Values from experiment

Task: give the experimental result for HfGeO4 (I41/a, Z = 4).
Answer: unit-cell volume 248 Å³

Q: What unit-cell volume has been measured for TmN (NaCl type, Fm-3m, 8 atoms per cell)?
A: 111 Å³.

Q: What unit-cell volume has been measured for Pt2Ge (Fe2P type, P-62m, 9 atoms per cell)?
A: 136 Å³.

Task: give the experimental result for RbH (Fm-3m, Z = 4, X-ray powder diffraction).
Answer: unit-cell volume 220 Å³

Q: What unit-cell volume has been measured for SrMnBi2 (I4/mmm, 16 atoms per cell)?
A: 485 Å³.

Task: give the experimental result for Pb2CO3Cl2 (phosgenite, P4/mbm, Z = 4).
Answer: unit-cell volume 580 Å³

Task: give the experimental result for CoNb4Se8 (2x2 ordered Co-intercalated 2H-NbSe2, P63/mmc, Z = 2, 200 K, single crystal neutron diffraction).
Answer: unit-cell volume 510 Å³

Q: What unit-cell volume has been measured for RbGaS2 (C2/c, 64 atoms per cell, 293 K, diffraction)?
A: 1660 Å³.

Q: What unit-cell volume has been measured for Sr2Ta2O7 (Cmc21, Z = 4, diffraction)?
A: 609 Å³.

Task: give the experimental result for CoAs3 (skutterudite, Im-3, Z = 8, 298 K).
Answer: unit-cell volume 553 Å³

Q: What unit-cell volume has been measured for EuS (rock salt, Fm-3m, Z = 4, single crystal, 300 K, single-crystal XRD)?
A: 211 Å³.